First-principles data

HSE06 gives Pb$_4$S$_3$Te [C2/m, No. 12] an a-axis length of 14.34 Å, a lattice constant b of 4.313 Å, a c-axis lattice parameter of 7.463 Å, a density of 7.689 g/cm^3, a mean NN distance of 3.015 Å and a conventional unit-cell parameter β of 99.83 degrees.

r2SCAN+rVV10 gives Mo$_2$O$_2$ICl$_7$ [P1, No. 1] (+1.5% biaxial strain in the (100) plane) an a-axis length of 6.268 Å, a lattice constant b of 6.594 Å, a c-axis lattice parameter of 8.054 Å, a density of 3.350 g/cm^3, a mean NN distance of 2.129 Å and a shortest center-to-vertex distance in the O coordination polyhedron of 1.696 Å.

PBEsol gives La$_3$CuO$_2$S$_3$ [Pnma, No. 62] an a-axis length of 13.887 Å, a lattice constant b of 3.892 Å and a c-axis lattice parameter of 12.376 Å. As measured, La3CuO2S3 (Pnma) has a = 14.032, b = 3.934, c = 12.521 Å (diffraction, on the paper's own axes).

optB86b-vdW gives α-bismuth(III) oxide an a-axis length of 5.899 Å, a lattice constant b of 8.109 Å, a c-axis lattice parameter of 7.464 Å and a β angle of 112.38 degrees. As measured, it has a = 5.849, b = 8.166, c = 7.51 Å (monoclinic alpha, P21/c setting, on the paper's own axes).

r2SCAN gives Na2Li2CaBi2 [R-3m] an a-axis length of 4.944 Å and a c-axis lattice parameter of 26.34 Å.

r2SCAN predicts that YRuIr [Imma, No. 74] (-2.4% biaxial strain in the (001) plane) has an a-axis length of 5.038 Å, a lattice constant b of 5.280 Å, a c-axis lattice parameter of 7.900 Å, a density of 12.08 g/cm^3, a mean NN distance of 2.722 Å and a shortest center-to-vertex distance in the Ru coordination polyhedron of 2.519 Å.

r2SCAN+D3(BJ) gives $\mathrm{Cl_{Se}}$ (site 2 of 2) in Se$_2$S [P2$_1$, No. 4] (1 in 24) an a-axis length of 4.174 Å, a lattice constant b of 8.311 Å, a c-axis lattice parameter of 4.790 Å, an average of the 2 shortest interatomic distances from the doping site of 2.624 Å and a relative variation of the volume per atom of 2.531 %.

r2SCAN gives $\mathrm{Cd_{Al}}$ (site 1 of 3) in RuCu$_4$Al$_{10}$ [I4/mmm, No. 139] (1 in 20) an a-axis length of 4.079 Å, a c-axis lattice parameter of 29.16 Å, an average of the 4 shortest interatomic distances from the doping site of 2.589 Å and a relative variation of the volume per atom of 1.333 %.

HSEsol gives spinel tricobalt tetroxide an a-axis length of 7.978 Å. Measurements on it find a = 8.084 Å (spinel).

PBEsol gives Rh$_2$Ni$_3$ [Immm, No. 71] (+1.5% biaxial strain in the (001) plane) an a-axis length of 2.640 Å, a lattice constant b of 3.563 Å, a c-axis lattice parameter of 12.66 Å, a density of 10.65 g/cm^3, a mean NN distance of 2.507 Å and a shortest center-to-vertex distance in the Ni coordination polyhedron of 2.498 Å.

r2SCAN predicts that Fe$_4$Pt$_3$Ni$_5$ [P4/mmm, No. 123] has an a-axis length of 3.660 Å and a c-axis lattice parameter of 11.06 Å.

PBEsol predicts that Fe$_7$InCN [F-43m, No. 216] has an a-axis length of 7.493 Å, a density of 8.395 g/cm^3 and a mean NN distance of 2.022 Å.

PBEsol predicts that a (10-10)-cut slab of RuZn$_2$Si (about 10 Å thick (on the ordered crystal's own axes)) has an a-axis length of 3.976 Å, a lattice constant b of 8.411 Å, a mean NN distance of 2.403 Å and a separation of the outermost nuclei along the surface normal of 9.030 Å.

r2SCAN predicts that SrRu$_2$GeAs [I4mm, No. 107] has an a-axis length of 4.252 Å, a c-axis lattice parameter of 10.63 Å, a density of 7.556 g/cm^3 and a mean NN distance of 2.608 Å.

r2SCAN predicts that CaPb$_2$Te$_3$ [Immm, No. 71] has an a-axis length of 4.591 Å, a lattice constant b of 6.493 Å, a c-axis lattice parameter of 13.81 Å, a density of 6.753 g/cm^3, a mean NN distance of 3.230 Å and a shortest center-to-vertex distance in the Ca coordination polyhedron of 3.213 Å.

r2SCAN predicts that Bi substituting for As in Ra2HgAs2 [P4/mbm] (1 in 12) has an a-axis length of 8.675 Å, a c-axis lattice parameter of 4.686 Å, a mean distance between the dopant and the closest atom of 2.731 Å and a relative variation of the volume per atom of 1.866 %.

r2SCANh gives tetragonal platinum monosulfide an a-axis length of 3.493 Å and a c-axis lattice parameter of 6.088 Å. When it is measured, a = 3.47, c = 6.11 Å (cooperite, 298 K, X-ray diffraction).

r2SCAN predicts that Cd$_3$Zn$_3$SeTe$_5$ [P2/m, No. 10] (at 6 GPa) has an a-axis length of 6.993 Å, a lattice constant b of 4.006 Å, a c-axis lattice parameter of 9.883 Å, a density of 7.501 g/cm^3, a mean NN distance of 2.763 Å and a shortest center-to-vertex distance in the Zn coordination polyhedron of 2.705 Å.

HSE06 predicts that orthorhombic silicon diselenide [Ibam, No. 72] has an a-axis length of 6.517 Å, a lattice constant b of 11.108 Å and a c-axis lattice parameter of 5.892 Å. In the lab, it shows a = 6.003 Å (quoted from Pearson's Handbook, on the paper's own axes).

PBEsol predicts that BaSbH [P1, No. 1] has an a-axis length of 5.353 Å, a lattice constant b of 5.441 Å and a c-axis lattice parameter of 6.541 Å.

r2SCAN predicts that F substituting for O (site 2 of 8) in Hf3ZrO8 [Pm] (1 in 16) has an a-axis length of 5.625 Å, a lattice constant b of 3.299 Å, a c-axis lattice parameter of 6.530 Å, an average of the 3 shortest interatomic distances from the doping site of 2.271 Å and a relative variation of the volume per atom of 1.367 %.

r2SCAN+D3(BJ) gives C$_2$H$_7$N$_3$O$_2$ [P-1, No. 2] an a-axis length of 4.256 Å, a lattice constant b of 6.265 Å, a c-axis lattice parameter of 8.424 Å, a density of 1.630 g/cm^3 and a mean NN distance of 1.126 Å. In the lab, it shows a = 4.345, b = 6.295, c = 8.543 Å (single crystal, 293 K, single-crystal X-ray diffraction, on the paper's own axes).

r2SCAN gives α-tin(II) sulfide [Pnma, No. 62] (+2% biaxial strain in the (100) plane) an a-axis length of 11.21 Å, a lattice constant b of 4.038 Å, a c-axis lattice parameter of 4.638 Å, a density of 4.769 g/cm^3, a mean NN distance of 2.633 Å and a shortest center-to-vertex distance in the S coordination polyhedron of 2.633 Å. When SnS (Pnma) is measured, a = 11.19, b = 3.98, c = 4.33 Å (295 K, synchrotron powder XRD, on the paper's own axes). When unstrained SnS (GeS type, Pnma) is measured, the density is 5.19 g/cm³ (X-ray density, X-ray diffraction).

vdW-DF2 gives Cu$_2$MnIn [Fm-3m, No. 225] an a-axis length of 6.402 Å. In the lab, it shows a = 6.206 Å (L21, 298 K).